Computed values

[r2SCAN] rhombohedral Al2Mg15Ba2 (R-3m): spectral extent of optical hyperbolicity = 0.00 eV, mean imaginary part of the interband dielectric function from 800 to 2500 nm = 62
[r2SCAN] Sc3Al (P63/mmc): real permittivity ε′ at 633 nm = -3.8, imaginary dielectric function ε2(633 nm) = 18
[HSE06] monoclinic MnCa5Se6 (C2/m): calculated band gap Eg = 3.0 eV
[PET-OMAD-S (machine-learned potential)] tetragonal LaPbO2Br (I4mm): lowest optical phonon frequency at Γ (imaginary shown as negative) = 57.51 1/cm
[a dielectric-dependent hybrid+SOC] LaGa0.75Sc0.25O3/LaScO3 heterojunction (substrate: K0.5Ag0.5TaO3(001)) (remark: this method failed a lab check: barrier for electrons): barrier height for electrons going from LaGa0.75Sc0.25O3 to LaScO3 = -0.153 eV
[r2SCAN] tetragonal ordered MgIn0.5Al0.5 (I4/mmm): ρ × λ (worst axis) = 9.52 ×10⁻¹⁶ Ω m²
[rev-vdW-DF2] trigonal ordered W0.5Mo0.5SiP3 (P-3m1): volume per atom = 18 Å³ per atom
[r2SCAN with HSE06 band edges] Ti5Si3 contact on CdZnTe2(001) (remark: this method failed a lab check: a barrier's change between two contacts on one III–V crystal; this method failed a lab check: a barrier's change between two nitrides or other such compounds on Si or Ge): Schottky barrier to the conduction band = 0.954 eV, Schottky barrier to the valence band = 0.523 eV
[HSE06+SOC] half-Heusler RuTaSb: Seebeck coefficient at zero doping and T = 600 K = -374 μV/K, Seebeck coefficient at zero doping and T = 900 K = -222 μV/K
[r2SCAN] Sc2TiCo3 (Cmmm): average Sc Bader charge = 1.43 e, average Ti Bader charge = 1.29 e, average Co Bader charge = -1.39 e
[r2SCAN+rVV10] cubic GaLa3I3 (I4_132): volume per atom = 37 Å³ per atom [experiment: volume = 36.29 Å³/atom (293 K, diffraction)]
[r2SCAN] Sc6SiAs2S3 (C2/m): N(EF) = 0.29 per eV per atom
[r2SCAN] cubic Zn20Os2U (Fd-3m): net spin moment = 0.0 μB/atom
[PET-MAD-S 1.6 (machine-learned potential)] cubic OsGe (P2_13) (remark: without LO-TO splitting): ω_max(Γ) = 326 1/cm
[r2SCAN] tetragonal RuNb3Ta4 (P4/mmm): EFG tensor eigenvalue Vzz for Ru = -8.57 ×10²¹ V/m², asymmetry parameter of the electric field gradient at Ru = 0.00, absolute value of eQV_zz/h at the ruthenium nucleus = 95.3 MHz, maximum ruthenium nuclear quadrupole resonance (NQR) frequency = 28.6 MHz
[r2SCAN] rhombohedral Sc4MnMgS8 (R3m): average Mg Bader charge = 1.68 e, average Mn Bader charge = 1.31 e, average Sc Bader charge = 1.89 e, average S Bader charge = -1.32 e